DFT results

| Compound | Symmetry | System | expt. | Theory | Mean atomic volume [Å3/atom] |
|---|---|---|---|---|---|
| Pd4Al3 | R-3, no. 148 | - | - | r²SCAN | 14 |
| RhSn2 | Cmce, no. 64 | +2% uniaxial strain parallel to [100] | unstrained RhSn2 (I4/mcm): volume = 19.37 Å³/atom (diffraction) | GGA-PBEsol | 20 |